Calculated properties

Formula  Symmetry  System  Method  Remark  Calculated band gap [eV]  measured
MnPtAl  P63/mmc  -  r2SCAN  -  0.00  -
Ca₁₀(PO₄)₆S  #147  -  HSE06  -  5.20  -
BaSrMgS₂I₂  #65  -  r2SCAN  -  2.78  -
Ca₂LaNaSe₄  #65  -  r2SCAN+D3(BJ)  -  2.45  -
Rb2Pt3US6  Fmmm  -  HSE06  -  2.14  -
Cd₅SnSTeSe₄  #8  on the lattice of Pb5SnSTeSe4  HSE06  -  1.41  -
CsNa₂CuO₂  #139  -  HSE06  -  3.53  -
TiNiGe  #62  -  r2SCAN  -  0.00  -
MgZnSSe  P-4m2  +3% biaxial strain in the (001) plane, other dimensions held  HSE06  -  2.99  -
La3PuO8  Cmcm  -  HSE06  -  3.03  -
Rb2LuScS4  P-3m1  -  HSE06  -  2.97  -
Mo₃NbCN₃  #38  -  PBEsol  -  0.00  -
BaIrF₆  #166  +3% uniaxial strain along [11-20]  r2SCAN  doubtful  0.00  -
Ga₅H₉  #107  at 0.5 GPa  rev-vdW-DF2  -  2.02  -
KCa₂BiCl₈  #10  -  HSE06  -  4.60  -
Mg3P2  Ia-3  -  HSE06  -  2.24  band gap = 1.6 eV (approximate value)
wurtzite MgTe  -  -1.5% biaxial strain in the (0001) plane  B1WC  -  3.39  unstrained MgTe (β, wurtzite, P63mc): band gap = 3.49 eV (direct)
Am₂Br₅  #11  -  HSE06  -  0.00  -
Zn₂SnS₄  #121  -  HSE06  -  2.89  -
K₃CdB₅O₁₀  #14  on the r2SCAN structure  HSE06  -  5.66  -
Rb₃U₂Ge₂O₁₁  #14  -  HSE06  -  3.14  -
AlGaTe₅  #82  -  PBEsol+D3(BJ)  -  1.26  -
spinel CdGa₂O₄  #227  -  HSE06  -  3.42  band gap = 3.5 eV (powder, diffuse reflectance)
HgZn₂NpO₆  #2  -  HSE06  -  3.62  -